strontium platinum antimonide SrPtSb₃ in Fmm2 / MACE-MPA-0 (machine-learned potential) / maximum phonon frequency at Γ (simulation cell) 139.7 cm^-1
AlB₃N₄ in P4̄3m / DFT-PBEsol / maximum phonon frequency at Γ (simulation cell) 1019 cm^-1 / mixing energy relative to BN and AlN in the F4̄3m structure 299.8 meV/atom
wurtzite boron nitride / DFT-PBEsol / maximum phonon frequency at Γ (simulation cell) 1118 cm^-1
lanthanum lead telluride LaPb₃Te₄ in Pm3̄m / rev-vdW-DF2 / maximum phonon frequency at Γ (simulation cell) 114.1 cm^-1
HfGeSi4C6 in P3m1, 1 + 1 superlattice / GFN1-xTB (tight binding) / maximum phonon frequency at Γ (simulation cell) 857.5 cm^-1
Sr₂Ca₄SnGeO₂ in Cmmm / DFT-PBEsol / maximum phonon frequency at Γ (simulation cell) 381.8 cm^-1 / mixing energy relative to Sr₆SnGeO₂ and Ca₆SnGeO₂ in the P4/mmm structure 21.43 meV/atom
Li₄Cl₃F in Pm3̄m / DFT-PBEsol / maximum phonon frequency at Γ (simulation cell) 335.8 cm^-1
gallium(III) antimonide in Pmmn, in the unit cell of InSb / MACE-MPA-0 (machine-learned potential) / maximum phonon frequency at Γ (simulation cell) 105.2 cm^-1
B2 YCu / DFT-PBEsol / maximum phonon frequency at Γ (simulation cell) 166.2 cm^-1 / Poisson's ratio νH in the Hill approximation 0.289 / polycrystalline longitudinal sound velocity 4.521 km/s / transverse wave speed cT in a polycrystalline solid 2.464 km/s / Debye temperature from elastic constants 301.0 K; vs experiment: Poisson's ratio 0.3 (from measured elastic constants); YCu (Pnma): Debye temperature 260 K (calorimetric, calorimetry 2-80 K)
sodium monoxide in Fm3̄m / DFT-PBEsol / maximum phonon frequency at Γ (simulation cell) 350.9 cm^-1
potassium magnesium zinc fluoride K₂MgZnF₆ in Fm3̄m / WC / maximum phonon frequency at Γ (simulation cell) 514.9 cm^-1 / mixing energy relative to KZnF₃ and KMgF₃ in the Pm3̄m structure 0.543 meV/atom